{"compound": "SnInBr3", "space_group": "No. 161", "method": "HSE06 hybrid DFT", "calculated band gap [eV]": 3.24}
{"compound": "NbRb2ClF6", "space_group": "No. 42", "method": "r²SCAN+rVV10", "formation energy [eV/atom]": -3.16}
{"compound": "As2TeSe2", "space_group": "Cm", "method": "r²SCAN+D4", "volume [Å³/atom]": 29.5}
{"compound": "SrRhAl4Si2", "space_group": "P4/mmm", "method": "r2SCAN meta-GGA", "net magnetic moment [μB/atom]": 0.00}
{"compound": "InMnAu2", "space_group": "No. 225", "method": "r2SCAN meta-GGA", "remark": "the magnetic order is undecided", "net magnetic moment [μB/atom]": 1.07}
{"compound": "Lu2Pt2Pb", "space_group": "P42/mnm", "method": "r2SCAN meta-GGA", "density [g/cm³]": 14.77, "energy above competing phases [meV/atom]": -9, "cohesive energy [eV/atom]": 5.68, "states at Fermi level [per eV per atom]": 0.43}
{"compound": "L10 PtCr", "method": "r2SCAN meta-GGA", "density [g/cm³]": 14.36, "cohesive energy [eV/atom]": 5.06, "states at Fermi level [per eV per atom]": 0.55}
{"compound": "half-Heusler SnNiTi", "space_group": "No. 216", "method": "DFT (PBEsol)", "shear modulus (Hill average) [GPa]": 74.00, "Young's modulus (Hill average) [GPa]": 188.3, "elastic constant C11 [GPa]": 243.6, "elastic constant C12 [GPa]": 84.98, "elastic constant C44 [GPa]": 70.66, "highest zone-centre vibration of the computed cell [cm⁻¹]": 265.6, "measured": "shear modulus = 67.5 GPa (half-Heusler, isotropic polycrystal, printed as c44, RUS), Young's modulus = 171.6 GPa (half-Heusler, polycrystal, RUS)"}
{"compound": "ZnSiN2", "space_group": "No. 160", "system": "-4.5% biaxial strain parallel to (0001), zero out-of-plane strain", "method": "revPBE+D3(BJ)", "calculated band gap [eV]": 0.72}
{"compound": "ZnMgLi2As2", "space_group": "No. 115", "method": "r2SCAN meta-GGA", "formation energy [eV/atom]": -0.74}
{"compound": "Si-doped AlSb (10^18.5 cm⁻³) grown at 400 °C with an anion share of 0.67", "method": "VASP (PBEsol)", "log10 of the holes per cm³": 18.49, "acceptor level [eV]": 0.0286, "supersaturation [eV]": 0.137}
{"compound": "Bi2Sb2SeTe5", "space_group": "No. 6", "system": "free-standing 2D crystal, 1-layer slab", "method": "PET-OMat-S+D3(BJ) (machine-learned potential)", "cleavage energy [J/m2]": 0.37}
{"compound": "AgMnF4", "space_group": "P21/c", "method": "r2SCAN meta-GGA", "spin polarisation of a current along its best direction [%]": 0.0, "largest altermagnetic splitting [eV]": 0.00, "mean altermagnetic splitting [eV]": 0.000, "lead of the best altermagnetic order over the best other [meV per magnetic atom]": -8.2}
{"compound": "KInTe2", "space_group": "I4/mcm", "method": "DFT (PBEsol)", "density [g/cm³]": 5.097, "mean distance to the nearest neighbour [Å]": 3.028, "lattice constant a [Å]": 8.561, "lattice constant c [Å]": 7.274, "mean distance from the K site to its 10 nearest neighbours [Å]": 3.636, "measured": "a = 8.52, c = 7.39 Å"}
{"compound": "Al2CuIr", "space_group": "No. 123", "method": "DFT-LDA", "formation energy [eV/atom]": -0.61}
{"compound": "rock-salt CdS", "space_group": "No. 225", "method": "DFT-LDA", "volume [Å³/atom]": 19.2, "measured": "CdS (F-43m): volume = 24.81 Å³/atom (diffraction)"}
{"compound": "LaAgNCl", "space_group": "No. 160", "system": "under biaxial strain of +2% in the (0001) plane", "method": "DFT (PBEsol)", "energy relative to the unstrained cell [meV/atom]": 6.348, "mean in-plane stress, positive in tension [GPa]": 2.636}
{"compound": "zinc-blende SiGe", "space_group": "F-43m", "system": "-1% biaxial strain in the (001) plane", "method": "DFT (PBEsol)", "Poisson's ratio (Hill average)": 0.224, "longitudinal speed of sound in a polycrystal [km/s]": 6.393, "transverse speed of sound in a polycrystal [km/s]": 3.810, "elastic Debye temperature [K]": 455.4}
{"compound": "rhombohedral perovskite GaLaO3", "method": "HSE06 hybrid DFT", "formation energy [eV/atom]": -2.79}
{"compound": "Pb3AuSr", "space_group": "No. 107", "method": "the learned potential PET-MAD, at its own relaxed structure and not DFT's", "volume in a learned potential, at its own relaxed structure [Å³ per atom]": 31.73, "formation energy in a learned potential, at its own relaxed structures [eV per atom]": -0.346, "energy above rivals in a learned potential, at its own relaxed structures [meV per atom]": 71}
{"compound": "ZrNiI6", "space_group": "No. 146", "method": "r²SCAN+rVV10", "exfoliation energy [meV/Å²]": 13.5, "exfoliation energy without the dispersion term [meV/Å²]": 2.5}
{"compound": "C54 TiSi2", "method": "PET-OMAD-S (machine-learned potential)", "volume [Å³/atom]": 13.8, "measured": "volume = 14.14 Å³/atom (diffraction)"}
{"compound": "W4VC4N", "space_group": "No. 156", "method": "r2SCAN meta-GGA", "shear modulus [GPa]": 276, "Young's modulus [GPa]": 669}
{"compound": "BiNaSe2", "space_group": "No. 166", "method": "DFT (PBEsol)", "volume [Å³/atom]": 26.4}